- CaCl2-type platinum dioxide, n-type conduction: HSE06 with spin–orbit coupling Seebeck coefficient (1e+18 cm⁻³ doping, 600 K) -802 μV/K, Seebeck coefficient (1e+19 cm⁻³ doping, 600 K) -603 μV/K, Seebeck coefficient (1e+20 cm⁻³ doping, 600 K) -405 μV/K, Seebeck coefficient (1e+21 cm⁻³ doping, 600 K) -209 μV/K
- ordered Mg₀.₂Zn₀.₈Rh (P4/mmm): r2SCAN CIE 1976 lightness 74, colour parameter a* -1, b* -4, chroma (C*ab) 4
- GaMoO₄F (P4/nmm), at 12 GPa: G0W0+BSE ground-state direct-exciton binding energy 1.536 eV, first bright exciton energy EX 5.153 eV, n at 589 nm including e–h interaction 1.851
- Sc₃SeS₂ (Immm), (103) surface: r²SCAN+rVV10 E_surf 0.71 J/m²
- Sc₃GaO₆ (R3̄), Ni_Sc: r²SCAN with HSE06 band edges ZPL energy for electron capture by the 0 charge state 4.31 eV, Franck–Condon relaxation energy on electron trapping by the 0 charge state 1.10 eV, mean phonon energy Eph for capture of an electron by the 0 charge state 67 meV, lower limit on the Huang–Rhys factor for electron capture by a center of charge 0 16.5, classical NMP barrier (e⁻ capture, initial charge state 0) 2.35 eV, peak photon energy emitted if electron capture by the 0 charge state is radiative 3.21 eV
- WAlO4 (Cm): r2SCAN volume 10.2 A^3/atom; vs experiment: WAlO4 (C2/m): volume = 9.78 Å³/atom (diffraction)
- CuSiO₃ (copper metasilicate) (Pmma): r²SCAN+rVV10 (remark: has imaginary modes) lowest phonon frequency ω_min (imaginary shown as negative) -14 cm⁻¹, highest phonon frequency ω_max 1085 cm⁻¹
- Ca₆MgNi (R3̄m): r2SCAN (remark: metallic, and in good metals electrons carry most of the heat) B/G 3.02, longitudinal sound velocity vL 3.92 km/s, transverse speed of sound 1.88 km/s, mean acoustic wave velocity 2.11 km/s, θ_Debye 189 K, glass limit of κ_lat 0.39 W/(m·K)
- CsAl₃Sb₂Te₂ (C2/c): r²SCAN+rVV10 net spin moment 0.00 μB/atom
- Na₂TiF₆ (sodium hexafluorotitanate) (R3), (022̄1) surface: r2SCAN E_surf 0.34 J/m²
- TlPbVO5 (C2/c): r2SCAN electron DOS effective mass 1.1 m₀, effective density of states in the conduction band at 300 K 3.1e+19 per cm³, energy separation to the next conduction band 1.52 eV, hole effective mass 2.0 m₀, hole DOS mass mdh 4.4 m₀, effective valence band density of states (300 K) 2.3e+20 per cm³
- CeYPaO₆ (Cmmm): r2SCAN ΔHf -3.92 eV/atom
- K₂AmTe₃O₁₂ (R3̄m): r2SCAN largest sphere-integrated spin magnetisation 4.55 μB
- RhPtSn (P6₃/mmc): r2SCAN unscreened Drude plasma energy 4.50 eV, minimum Drude plasma frequency over polarization directions 3.05 eV, lowest plasmon frequency 19.37 eV, quasi-static Q_LSPR (−ε1/ε2) at 633 nm 0.07, solar absorptance αs (opaque) 43 %, light transmittance τv of a 10 nm layer 31 %
- BaPbSi₂O₆ (Cmcm): r2SCAN minimum silicon–oxygen bond distance d_min 1.61 Å, minimum lead–oxygen bond distance d_min 2.33 Å, minimum barium–oxygen bond distance d_min 2.85 Å
- AlF₃ (101̄1) on NaNO₃ (0001): r²SCAN+rVV10 with HSE06 band edges VBO (AlF₃ relative to NaNO₃) -3.56 eV, CBO (AlF₃ relative to NaNO₃) 2.06 eV
- TaMnFeGa (F-43m): r2SCAN imaginary part of the interband dielectric function at 3 eV 18, imaginary part of the interband dielectric function at 5 eV 12
- C19H10BrCl3O (P-1): r²SCAN+rVV10 average Bader volume of C 10.2 Å^3, average Bader volume of H 6.5 Å^3, average Bader volume of O 18.5 Å^3, average Bader volume of Br 36.9 Å^3, average Bader volume of Cl 30.0 Å^3
- Rb3ThU2O9 (P3m1): HSE06 calculated band gap 2.87 eV
- HgBe₃S₂Se₂ (Pmm2), -1.6% biaxial strain in the (001) plane: SCAN+rVV10 calculated min. direct gap 1.790 eV
- Mg₃Ru₃Ge₂Si (P6̄2m): r2SCAN bulk modulus K 145 GPa
- Mg₆Sn₂Si (Immm), p-type carriers: HSE06 with spin–orbit coupling maximum power factor divided by relaxation time at 300 K 9.8 ×10¹⁰ W/(m K² s), maximum power factor divided by relaxation time at 600 K 32 ×10¹⁰ W/(m K² s), maximum power factor divided by relaxation time at 900 K 59 ×10¹⁰ W/(m K² s)
- CaCoGa3 (C2/m): r2SCAN (remark: metallic, and in good metals electrons carry most of the heat) B/G 1.82, longitudinal sound velocity vL 4.89 km/s, transverse speed of sound 2.75 km/s, mean acoustic wave velocity 3.06 km/s, θ_Debye 351 K, glass limit of κ_lat 0.86 W/(m·K)
- Ti₃W₂MoB₄ (Amm2): r2SCAN imaginary part of the interband dielectric function at 0.5 eV 52, imaginary part of the interband dielectric function at 0.75 eV 28, imaginary part of the interband dielectric function at 1 eV 28, imaginary part of the interband dielectric function at 1.25 eV 31, imaginary part of the interband dielectric function at 1.5 eV 26, imaginary part of the interband dielectric function at 2 eV 26
- Sr₃CuFe₂O₈ (Pmm2): r²SCAN+U r.m.s. amplitude of vibration of strontium parallel to the a axis at 298 K 0.077 Å, RMS atomic displacement (Sr, b axis, 298 K) 0.079 Å, 298 K rms displacement ⟨u_c²⟩^(1/2) of strontium atoms 0.081 Å, r.m.s. amplitude of vibration of copper parallel to the a axis at 298 K 0.063 Å, RMS atomic displacement (Cu, b axis, 298 K) 0.060 Å, 298 K rms displacement ⟨u_c²⟩^(1/2) of copper atoms 0.082 Å
- Zr₄FeNiBi₂ (Pm): rVV10 density of states within about 0.2 eV of the Fermi energy 0.843 states/eV per atom
- Fr₃VBr₆ (R3̄c): r²SCAN+U+rVV10 number of electrons in occupied 3d states per V atom 3.4, mean energy of the filled vanadium 3d states measured from the valence band edge -1.51 eV, number of electrons in occupied 4p states per Br atom 5.6, mean energy of the filled bromine 4p states measured from the valence band edge -1.42 eV
- TlAg₂MnBr₆ (R3): HSE06 magnitude of the largest Mn magnetic moment within atomic spheres 4.56 μB, magnitude of the largest Ag magnetic moment within atomic spheres 0.13 μB, magnitude of the largest Br magnetic moment within atomic spheres 0.12 μB
- Sc₃AuAl₃Ge₂ (P6̄2m): r2SCAN number of electrons in occupied 4s states per Ge atom 1.3, Ge 4s-band center vs. EF (occupied states) -9.60 eV, number of electrons in occupied 4p states per Ge atom 3.2, Ge 4p-band center vs. EF (occupied states) -3.60 eV
- CdMg4S2Te3 (Cm): PET-OMAD-S+D3(BJ) (machine-learned potential) ΔHf -0.90 eV/atom
- NaAm₃I₈ (R3̄m): r²SCAN+rVV10 volume 41.7 A^3/atom
- TaNbMo (Fmm2): r2SCAN ħω_p 7.55 eV, vF,rms 6.63 ×10⁵ m/s, ρ0λ product 6.17 ×10⁻¹⁶ Ω m², minimum plasma energy ħω_p 7.04 eV, largest principal value of ωp 8.35 eV, ρλ product along the best axis 5.03 ×10⁻¹⁶ Ω m²